Within PET-MAD-S 1.6 (machine-learned potential), orthorhombic Ag3Cu5 [Cmmm, no. 65] is found to have an average volume per atom of 13.7 Å3/atom.
Within DFT-r2SCAN, tetragonal KLiPa2S5 [I4/mcm, no. 140] is found to have an average volume per atom of 22.6 Å3/atom.
Ca3MnCuO5 [Imm2] was studied in DFT-PBEsol, where its average volume per atom equals 12.0 Å3/atom.
Within r2SCAN+rVV10, tetragonal Tl5S2Br [I4/mcm, no. 140] is found to have an average volume per atom of 28.6 Å3/atom.
rhombohedral KAuF6 [R-3m, no. 166] was studied in PET-MAD-S 1.6 (machine-learned potential), where its average volume per atom equals 15.1 Å3/atom. Experimentally, it has a volume of 14.83 Å³/atom (diffraction).
orthorhombic KU2Se6 [Immm, no. 71] was studied in DFT-r2SCAN, where its average volume per atom equals 27.8 Å3/atom. When KU2Se6 (Immm) is measured, the volume is 27.17 Å³/atom (153 K, diffraction).
Within DFT-r2SCAN, a chemically disordered alloy of Y0.5Sr0.5Si [Cmcm, no. 63] is found to have an average volume per atom of 24.4 Å3/atom.
Within DFT-r2SCAN, Li5NpO6 [C2/m] is found to have an average volume per atom of 9.5 Å3/atom.
Within rev-vdW-DF2, rhombohedral NbSe2H [R3m, no. 160] is found to have an average volume per atom of 17.0 Å3/atom.
Within DFT-r2SCAN, L21 Mn2VSi is found to have an average volume per atom of 11.2 Å3/atom.
In3GaSb4 [P-43m] was studied in PET-MAD-S 1.6 (machine-learned potential), where its average volume per atom equals 33.4 Å3/atom.
Within DFT-HSE06, trigonal K2LaAgI6 [P-3m1, no. 164] is found to have an average volume per atom of 46.2 Å3/atom.